AgCuZnSiTe4 (space group I-4)
functional: r²SCAN+rVV10
volume: 27.7 Å³/atom

Au2ZnSnTe4 (space group I-42m)
functional: r2SCAN
volume: 31.6 Å³/atom

BaCaSnAs₂ (space group Cmc2₁, #36)
functional: PBEsol
volume: 29.3 Å³/atom

LiYF4 (space group I41/a)
functional: r²SCAN0
volume: 11.7 Å³/atom
lab value: volume = 11.93 Å³/atom (diffraction)

RhCoAl₂ (space group Fm3̄m, #225)
functional: r²SCAN+rVV10
volume: 12.3 Å³/atom

Ni₁₅O₂₈ (space group P1̄, #2)
functional: r²SCAN+U
volume: 10.5 Å³/atom

SrMg2GaSi (space group I4mm)
functional: r2SCAN
volume: 23.2 Å³/atom

La₃As₂Sb (space group P3̄m1, #164)
functional: optB88-vdW
volume: 31.7 Å³/atom

Fe (space group Fm3̄m, #225)
functional: PBEsol
volume: 9.9 Å³/atom
lab value: volume = 11.58 Å³/atom (diffraction)

Sc₃MgN (space group Pm3̄m, #221)
functional: r2SCAN
volume: 18.4 Å³/atom

AgVO₃ (space group R3̄, #148)
functional: HSE06
volume: 12.1 Å³/atom
lab value: AgVO3 (C2/c): volume = 14.08 Å³/atom (diffraction)

C3H8O6P2Zn (space group P21/c)
functional: r²SCAN+rVV10
volume: 9.5 Å³/atom
lab value: volume = 9.81 Å³/atom (100 K, diffraction)